First-principles data

[r2SCAN] AlCu (space group R-3m, rhombohedral): electron-phonon resistivity at 300 K = 5.5 μΩ·cm; vs experiment: AlCu (C2/m): resistivity = 8.7 μΩ cm (295 K)